Simulation summary

Calculations on BaWF6 [C2/m] with HSE06 hybrid DFT yield a largest sphere-integrated W moment magnitude of 0.92 μ_B.
With HSE06 hybrid DFT, we obtain for SrFeBP2O8(OH)2 [C2/c] a largest sphere-integrated Fe moment magnitude of 4.11 μ_B.
Calculations on Ag2RuO4 [Pnma] with HSE06 hybrid DFT yield a largest sphere-integrated Ru moment magnitude of 0.83 μ_B and a largest sphere-integrated O moment magnitude of 0.21 μ_B.
With HSE06 hybrid DFT, we obtain for Cr3NaO8 [C2/m] a largest sphere-integrated Cr moment magnitude of 2.37 μ_B.
With HSE06 hybrid DFT, we obtain for SrCoF5 [C2/c] a largest sphere-integrated Co moment magnitude of 3.16 μ_B and a largest sphere-integrated F moment magnitude of 0.15 μ_B.
Calculations on CaNiGe2O6 [C2/c] with HSE06 hybrid DFT yield a largest sphere-integrated Ni moment magnitude of 1.73 μ_B. Experimentally, it has an ordered moment of 2.09 μB (for Ni, 1.4 K, neutron powder diffraction).
Calculations on RhCa2O3 [Immm] with HSE06 hybrid DFT yield a largest sphere-integrated Rh moment magnitude of 0.65 μ_B and a largest sphere-integrated O moment magnitude of 0.23 μ_B.
Calculations on Cr3O5 [C2/c] with HSE06 hybrid DFT yield a largest sphere-integrated Cr moment magnitude of 2.28 μ_B and a largest sphere-integrated O moment magnitude of 0.16 μ_B.
With HSE06 hybrid DFT, we obtain for Ag5Pd2F12 [P-1] a largest sphere-integrated Pd moment magnitude of 0.65 μ_B, a largest sphere-integrated Ag moment magnitude of 0.58 μ_B and a largest sphere-integrated F moment magnitude of 0.12 μ_B.
Calculations on MoMgKCl6 [P-31c] with HSE06 hybrid DFT yield a largest sphere-integrated Mo moment magnitude of 2.12 μ_B.
Calculations on MnLi4SbO6 [C2] with HSE06 hybrid DFT yield a largest sphere-integrated Mn moment magnitude of 3.33 μ_B.
With HSE06 hybrid DFT, we obtain for La5Rh2O12 [C2/m] a largest sphere-integrated Rh moment magnitude of 0.76 μ_B and a largest sphere-integrated O moment magnitude of 0.15 μ_B.